DFT results

Bi₂Ge₂Po₂Te₃ (#156) was studied in r²SCAN+D4, where its theoretical band gap of a free layer equals 0.63 eV.
SrBeSi₂N₄ (#190) was studied in G0W0 with the Bethe-Salpeter equation (from r²SCAN), where its theoretical optical gap by G0W0 and the Bethe-Salpeter equation equals 4.44 eV, its energy of the lowest direct exciton by G0W0 and the Bethe-Salpeter equation equals 4.44 eV and its theoretical binding energy of the exciton that the optical gap counts equals 0.29 eV.
ordered AlP₀.₅As₀.₅ (#166) was studied in GFN1-xTB (tight binding), where its lowest optical phonon at the zone centre (negative if imaginary) equals 155.7 cm⁻¹.
BaThO3 (I4/mmm) was studied in DFT (r2SCAN), where its magnetic moment equals 0.0 μB per atom.
TmBi₂O₄I (#123) was studied in DFT (PBE), where its bulk modulus equals 66 GPa.
Within PBEsol, GaN: GaN with 3 N removed, in charge state +2, structure 04b09b is found to have an energy from the start of -0.02 eV.
BiAuOI₂ (#67) was studied in r²SCAN+rVV10, where its density equals 8.27 g/cm³, its energy above competing phases equals 15 meV/atom and its cohesive energy equals 3.08 eV/atom.
Within a learned potential, harmonic, on a structure that the potential relaxed and DFT didn't, RbSrAu₄ (#191) (element: Au) is found to have a lowest optical phonon at Γ (negative if imaginary) by a learned potential of 42 cm⁻¹, a highest phonon at Γ without the LO shift by a learned potential of 130 cm⁻¹, a lowest phonon among the waves that double the cell (negative if imaginary) by a learned potential of -6 cm⁻¹ and a top of the phonon spectrum by a learned potential of 139 cm⁻¹.
Within PW91, rock-salt barium sulfide (#225) (+1% equibiaxial strain in (001), other strain components zero) is found to have a theoretical smallest direct gap of 2.359 eV. As measured, unstrained BaS (NaCl structure, Fm-3m) has a smallest direct gap of 3.94 eV (2 K, at X).
K2ThO3 (C2/m) was studied in hybrid DFT (HSE06), where its theoretical least direct gap equals 5.27 eV.
Within PET-OMat-S (machine-learned potential), Cu₅In₄Sn (#8) is found to have a lowest optical phonon at the zone centre (negative if imaginary) of 32.27 cm⁻¹.
Within G0W0 with the Bethe-Salpeter equation (from r²SCAN), Ba₃Hf₂SnO₉ (#164) is found to have an energy of the lowest direct exciton by G0W0 and the Bethe-Salpeter equation of 6.05 eV and a theoretical binding energy of the exciton that the optical gap counts of 0.71 eV.
Li2CoOS (Pmma) was studied in DFT (r2SCAN), where its volume equals 11 Å³ per atom.
titanium monoxide (#221) was studied in DFT (PBE), where its bulk modulus equals 208 GPa.
γ-TiCu (at a pressure of 4.5 GPa) was studied in MACE-MPA-0 (machine-learned potential), where its volume equals 14 Å³ per atom. Measurements on TiCu (P4/nmm) at ambient pressure find a volume of 14.22 Å³/atom (diffraction).
Within DFT (PBE), CsTl4I5 (R-3m) is found to have a formation energy of -0.8 eV per atom.
Within PBE0@PBE, zinc-blende beryllium telluride (at a pressure of 6 GPa) is found to have a theoretical band gap of 3.0 eV. Measurements on BeTe (F-43m) at ambient pressure find a band gap of 2.8 eV.
The (11-20) surface of Sn2SbCl (R-3m) (4.5 Å film) was studied in hybrid DFT (HSE06), where its theoretical smallest direct gap equals 1.088 eV.
Within r²SCAN+rVV10, half-Heusler MgNiSb is found to have a formation energy of -0.4 eV per atom.
HoZrN₂ (#166) was studied in DFT (r2SCAN), where its volume equals 13 Å³ per atom.
Within DFT (r2SCAN), K2NiF4-type rubidium tetrafluorozincate is found to have a theoretical band gap of 5.2 eV.
B2 ruthenium monosilicide was studied in HSEsol, where its density equals 8.92 g/cm³ and its energy above competing phases equals 9 meV/atom. Measurements on RuSi (Pm-3m) find a density of 8.5 g/cm³ (β, B2).
Within DFT (r2SCAN), RbAg₄As₂ (#166) is found to have a volume of 23 Å³ per atom.
Within r²SCAN+rVV10, potassium metatitanate (#63) is found to have a static dielectric constant of 12.
WSI₄ (#79) was studied in r²SCAN+D4, where its magnetic moment equals 0.0 μB per atom.
Within DFT (r2SCAN), SbIO₆ (#148) is found to have a density of 6.15 g/cm³, an energy above competing phases of 42 meV/atom and a cohesive energy of 3.28 eV/atom.
Within DFT (r2SCAN), Cu2InAlO4 (R-3m) is found to have a theoretical band gap of 1.0 eV.
CaGaSiH (P3m1) was studied in DFT (PBEsol), where its formation energy equals -0.4 eV per atom.
Gd₂ReB₆ (#51) was studied in DFT (PBE), where its density equals 9.46 g/cm³, its cohesive energy equals 6.40 eV/atom and its states at Fermi level equals 0.31 per eV per atom.
Within r²SCAN+rVV10, NaSbS2 (Cc) is found to have an electron effective mass of 0.35 electron masses.
3R-WS2 (R3m) (+3.6% shear strain between [1-100] and [0001]) was studied in PET-OMAD-S+D3(BJ) (machine-learned potential) (remark: without LO-TO splitting), where its highest zone-center phonon equals 433 cm⁻¹. Experiment gives unstrained WS2 (P63/mmc) a highest zone-centre phonon of 438.3 cm⁻¹ (powder, 300 K, infrared reflectance).
LuInF₆ (#148) was studied in DFT (r2SCAN), where its electronic permittivity equals 2.02, its lowest optical vibration at Γ equals 66 cm⁻¹ and its highest vibration at Γ, with the longitudinal shift equals 609 cm⁻¹.